First-principles data

r2SCAN+U run on Na2UF6 in P321 finished: net magnetization = 0.00 μB per atom
r²SCAN run on CuRh5S8 in F-43m, no. 216 finished: net magnetization = 0.00 μB per atom
r²SCAN run on LaRh2IrB in P4/mmm, no. 123 finished: net magnetization = 0.09 μB per atom
r²SCAN run on cubic Laves phase CuBe2 finished: net magnetization = 0.00 μB per atom
r²SCAN run on alpha-Rh2O3 finished: net magnetization = 0.00 μB per atom
LDA+U run on BaFeO3 in Pm-3m, no. 221 finished: net magnetization = 0.80 μB per atom [lab value: saturation moment per atom = 0.7 μB (cubic perovskite, powder, in a saturating field, magnetisation)]
r2SCAN+rVV10 run on Na4UTe5 in I4/m, no. 87 finished: net magnetization = 0.00 μB per atom
r2SCAN+rVV10 run on Zr2Te5 in Pmma, no. 51 finished: net magnetization = 0.00 μB per atom